Simulation summary

Al2B2P3As [No. 156] | PET-OMat-S (machine-learned potential) | atomic volume: 16.6 Å^3/atom
PbCaO2S [No. 99] | rMS-RPBEl | atomic volume: 19.6 Å^3/atom
LuPO4 (lutetium phosphate) [No. 88] | r2SCAN meta-GGA | atomic volume: 10.4 Å^3/atom [experiment: LuPO4 (I41/amd): volume 11.40 Å³/atom (diffraction)]
CuCo3Nb2 [No. 166] | mBEEF | atomic volume: 12.4 Å^3/atom
ordered SrMgPdSn1.5Ge0.5 [No. 5] | PET-OMat-S (machine-learned potential) | atomic volume: 24.5 Å^3/atom
Rb2AgAu2 [Immm] | r2SCAN+rVV10 | atomic volume: 28.8 Å^3/atom
Sc6TeO12 [No. 148] | r2SCAN meta-GGA | atomic volume: 14.7 Å^3/atom
Bi2Ru8Hf3Sc3 [No. 221] | DFT (PBEsol) | atomic volume: 16.5 Å^3/atom